Calculated properties

Compound; Space group; System; Functional; Result
Ag₅PTe₂S₄; Amm2, orthorhombic; -; HSE06+SOC; "intrinsic Seebeck coefficient along the c axis at 300 K -56 μV/K; intrinsic Seebeck coefficient along the c axis at 600 K -39 μV/K; intrinsic Seebeck coefficient along the c axis at 900 K -35 μV/K"
Ba6CaNi2W3O18; I4/m; -; HSE06 hybrid DFT; calculated band gap 4.47 eV
FeNi₄Al₆; Immm, orthorhombic; double counting: fixed, bands: pbesol, kelvin: 600; PBEsol+DMFT at 600 K with a fixed double counting; magnetic-ion character at the poorer band edge in DMFT, set to 0 if gapless or if a wide band determines the gap 0.00 %
orthorhombic SrSnO₃; Pnma, orthorhombic; ion: Mn2+, site: Sr; a hybrid's calculation of manganese's light (HSE06 ΔSCF on r²SCAN+U's structure, scaled to measurement); Mn²⁺ photoluminescence (PL) energy 2.06 eV
Sr₄Sn₄O₁₁; P1, triclinic; -; G0W0 with the Bethe-Salpeter equation (from r²SCAN); "energy of the lowest-lying direct excitonic state at the G₀W₀+BSE level 2.20 eV; calculated exciton binding energy included in the optical gap 0.42 eV"
MnCuAu₂; Pmmn, orthorhombic; -; r2SCAN meta-GGA; "number of electrons in occupied 3d states per Mn atom 5.5; normalized first moment of the occupied Mn 3d projected density of states about E_F -3.40 eV; number of electrons in occupied 3d states per Cu atom 9.8; normalized first moment of the occupied Cu 3d projected density of states about E_F -2.65 eV; number of electrons in occupied 5d states per Au atom 9.7; normalized first moment of the occupied Au 5d projected density of states about E_F -5.04 eV"
HfSe₃(001)/Si₃Ge(112) [diamond structure (110)] interface; -; -; r²SCAN+rVV10; "work of separation 1.62 J/m²; shortest interatomic distance across the interface 2.23 Å; interface dipole barrier 0.11 eV"
Ta₃IrAl₂C; Fd3̄m, cubic; -; r2SCAN meta-GGA; "tantalum electric field gradient (V_zz) -18.0 ×10²¹ V/m²; Ta NQCC (absolute value) 1378 MHz; highest-frequency Ta NQR line 291 MHz; aluminum electric field gradient (V_zz) 0.70 ×10²¹ V/m²; quadrupole asymmetry parameter for aluminum 0.00"
Nb6Mo5Fe; Immm; -; r2SCAN meta-GGA; formation energy from the elements -0.08 eV per atom
Cr2VO5; I41/amd; -; r²SCAN+U; "absolute difference between majority- and minority-spin VBM energies 2.62 eV; opposite-spin conduction band edge above the CBM 0.53 eV"
La₈Mg₂P₃S₆; R3̄m, rhombohedral; -; DFT (PBEsol); formation energy from the elements -1.85 eV per atom
BaZrN₂; P4/nmm, tetragonal; -; HSE06 hybrid DFT; V/N 18.1 Å3/atom
Cu₂In₂TeS₃ (110) surface; C2, monoclinic; -; r2SCAN meta-GGA; specific surface energy 0.42 J/m²
CuB₂C₈N₈; C2/m, monoclinic; -; HSE06 hybrid DFT; max abs(m) in Cu atomic spheres 0.80 μB
Hf₂Rh₅PtB; P4/mmm, tetragonal; -; r2SCAN meta-GGA; "crystallographic density D_x 13.85 g/cc; decomposition energy (negative if stable) 6 meV per atom; atomization energy per atom 6.70 eV per atom; electronic density of states at the Fermi level N(E_F) 0.73 per eV per atom"
Sr₃ZnAl₄; Pmmn, orthorhombic; -; r2SCAN meta-GGA; formation energy from the elements -0.28 eV per atom